DFT results

When tetragonal ZnTiLa₂As₂O₂ (space group P-4m2) is calculated with vdW-DF-cx, the volume is 18.9 Å³ per atom. We ran DFT (r2SCAN) on tetragonal RuNiSi₄ (space group P4/mmm) and found that its volume is 13.9 Å³ per atom. When monoclinic Na₅LiMn₂C₂O₁₄P₂ (space group Pm) is calculated with r2SCAN+U, the volume is 11.7 Å³ per atom. We ran HSE12s+SOC on rhombohedral Zr₂SbS (space group R3m) and found that its volume is 20.5 Å³ per atom. When Pb2SnAt6 (space group C2/m) is calculated with r2SCAN+rVV10, the volume is 43.9 Å³ per atom. When tetragonal SnY₂Se (space group I4₁/amd) is calculated with DFT (r2SCAN), the volume is 27.3 Å³ per atom. We ran DFT (r2SCAN) on Mn2FeCo (space group F-43m) and found that its volume is 12.6 Å³ per atom. We ran r2SCAN+D3(BJ) on trigonal Ti₂Hf₂SSe₇ (space group P3m1) and found that its volume is 23.2 Å³ per atom. When Ba2Cu2CoO2S2 (space group I4/mmm) is calculated with PET-OMat-S (machine-learned potential) (remark: doubtful: it relaxed to a cell whose proportions differ from the given one's by over 8%), the volume is 17.7 Å³ per atom. We ran DFT (r2SCAN) on tetragonal Zn₂IrRuCo₂Ta₂ (space group P-4m2) and found that its volume is 13.9 Å³ per atom. When C14 Os₂Zr is calculated with DFT (r2SCAN), the volume is 16.7 Å³ per atom. Experiment gives it a volume of 16.57 Å³/atom (diffraction). We ran DFT (r2SCAN) on AcGaO3 (space group Pm-3m) and found that its volume is 12.3 Å³ per atom. When triclinic AgCs₃F₆ (space group P-1) (at a pressure of 4 GPa) is calculated with PET-OMat-S (machine-learned potential), the volume is 20.4 Å³ per atom. We ran DFT (LDA) on hexagonal SnAlRu₃Y (space group P-6m2) and found that its volume is 17.6 Å³ per atom. When tetragonal GaIn₂MgSr (space group I-4m2) is calculated with DFT (r2SCAN), the volume is 26.2 Å³ per atom. We ran PET-OMat-S (machine-learned potential) on La2Sc4InGa5 (space group I4/mmm) and found that its volume is 22.0 Å³ per atom. When tetragonal Nb₄TaBa₃O₁₅ (space group P4/mbm) is calculated with DFT (r2SCAN), the volume is 13.9 Å³ per atom. When monoclinic BiPtBa (space group C2/m) is calculated with r2SCAN+rVV10, the volume is 30.8 Å³ per atom. When kyanite (Al2SiO5) (space group P-1) is calculated with DFT (r2SCAN), the volume is 9.2 Å³ per atom. Experiment gives it a volume of 9.14 Å³/atom (diffraction). We ran DFT (r2SCAN) on tetragonal VMg₂O₄ (space group I4/mmm) and found that its volume is 10.6 Å³ per atom. We ran r2SCAN+D3(BJ) on C5H4N2O3Se2 (space group P-1) and found that its volume is 11.6 Å³ per atom. We ran DFT (r2SCAN) on orthorhombic SnZn₆Cu₆ (space group Immm) and found that its volume is 13.8 Å³ per atom. When luzonite Cu₃AsS₄ (at a pressure of 3 GPa) is calculated with PET-MAD-S 1.6 (machine-learned potential), the volume is 17.5 Å³ per atom. Experimentally, Cu3AsS4 (Pmn21) at ambient pressure has a volume of 18.46 Å³/atom (diffraction). When orthorhombic CuCoCa₂O₄ (space group Immm) (Immm chemical order, 50% hetero-pairs) is calculated with CHGNet 0.3.0 (machine-learned potential), the volume is 12.5 Å³ per atom.